Compound  Space group  Functional  Remark  B/G ratio  Speed of longitudinal sound waves [km/s]  Transverse sound velocity [km/s]  Average speed of sound [km/s]  Debye temperature [K]  Minimum phonon thermal conductivity [W/mK]  experiment
CaAgZnGa2  I-4m2  DFT-r2SCAN  metallic, and in good metals electrons carry most of the heat  2.54  4.14  2.11  2.36  260  0.64  -
ZrCrP  P4/nmm  DFT-r2SCAN  metallic, and in good metals electrons carry most of the heat  1.43  6.60  3.97  4.39  525  1.3  -
Ba10Cu5O17  P-1  DFT-r2SCAN  -  2.24  4.66  2.47  2.76  324  0.83  -
Cs3Fe2Cl9  P63/mmc  r2SCAN+U+rVV10  -  1.78  2.91  1.65  1.83  179  0.37  -
MgCu6Zn6  Immm  DFT-r2SCAN  metallic, and in good metals electrons carry most of the heat  2.30  4.90  2.57  2.87  359  0.99  -
Y3AgGa2  P-3m1  DFT-r2SCAN  metallic, and in good metals electrons carry most of the heat  2.23  4.33  2.29  2.56  267  0.61  -
CaAl9ZrO15(BO3)  P63/m  DFT-r2SCAN  -  1.68  9.89  5.70  6.33  897  2.7  -
CoB4O7  Cmcm  r2SCAN+U  -  1.73  10.3  5.88  6.54  991  3.2  -
Ca3Te2Se  Immm  r2SCAN+rVV10  -  1.49  4.49  2.67  2.96  284  0.57  -
Y2NiRhGa4  Amm2  DFT-r2SCAN  metallic, and in good metals electrons carry most of the heat  2.30  4.70  2.47  2.76  316  0.79  -
Ag3SbSe2S2  C2  r2SCAN+rVV10  -  3.24  3.10  1.45  1.63  168  0.40  -
Ta2TeSe2  P21/m  DFT-r2SCAN  metallic, and in good metals electrons carry most of the heat  1.67  3.66  2.11  2.35  249  0.56  -
Sc6Co2Pt  Immm  DFT-r2SCAN  metallic, and in good metals electrons carry most of the heat  2.58  4.84  2.45  2.74  307  0.76  -
Sc2InSe  P63/mmc  DFT-r2SCAN  metallic, and in good metals electrons carry most of the heat  1.74  5.01  2.85  3.17  334  0.75  -
La2NiGaO6  C2/m  r2SCAN+U  -  2.62  5.91  2.97  3.33  438  1.3  -
SrRhSn2  Cmcm  DFT-r2SCAN  metallic, and in good metals electrons carry most of the heat  2.92  3.86  1.87  2.10  212  0.48  -
Sr7Ag2Au2  Imm2  DFT-r2SCAN  metallic, and in good metals electrons carry most of the heat  2.42  2.73  1.41  1.58  142  0.28  -
VP3  Imm2  DFT-r2SCAN  metallic, and in good metals electrons carry most of the heat  1.18  8.13  5.13  5.64  694  1.7  -
La3InC  Pm-3m  DFT-r2SCAN  metallic, and in good metals electrons carry most of the heat  1.51  4.22  2.50  2.77  269  0.54  -
Mn2Al3  P4132  DFT-r2SCAN  metallic, and in good metals electrons carry most of the heat  1.37  6.06  3.69  4.07  503  1.3  -
C12H12Eu2O16  P-1  r2SCAN+rVV10  -  2.20  4.49  2.39  2.67  366  1.1  -
Ba2Bi4Sb  I4/mmm  r2SCAN+rVV10  metallic, and in good metals electrons carry most of the heat  2.49  2.77  1.42  1.59  143  0.28  -
Ti3AgC  Pm-3m  DFT-r2SCAN  metallic, and in good metals electrons carry most of the heat  1.43  7.30  4.39  4.86  591  1.5  -
LaMnCuP2  I-4m2  DFT-r2SCAN  metallic, and in good metals electrons carry most of the heat  2.18  4.95  2.64  2.95  335  0.83  -
Pd5InAl  P4/mmm  DFT-r2SCAN  metallic, and in good metals electrons carry most of the heat  3.39  4.59  2.11  2.38  281  0.77  -
Sc2MgAg  P4/mmm  DFT-r2SCAN  metallic, and in good metals electrons carry most of the heat  1.89  5.06  2.81  3.13  336  0.77  -
SrVO3  P-1  r2SCAN+U  -  2.23  5.07  2.69  3.00  367  0.98  -
CoSe2 (cobalt diselenide)  C2/m  DFT-r2SCAN  metallic, and in good metals electrons carry most of the heat  1.56  5.10  3.00  3.33  384  0.93  CoSe2 (Pa-3): Debye temperature = 345 K (calorimetric, low-temperature specific heat)
MgTaZn2  P4/mmm  DFT-r2SCAN  metallic, and in good metals electrons carry most of the heat  1.65  4.63  2.68  2.97  351  0.87  -
K3InCl6  P21/c  r2SCAN+rVV10  -  2.18  3.60  1.92  2.15  211  0.45  -
Ta6Nb5Rh  Immm  DFT-r2SCAN  metallic, and in good metals electrons carry most of the heat  3.54  4.59  2.08  2.34  269  0.72  -
RhSbS  P213  DFT-r2SCAN  -  1.61  5.60  3.26  3.62  406  0.96  -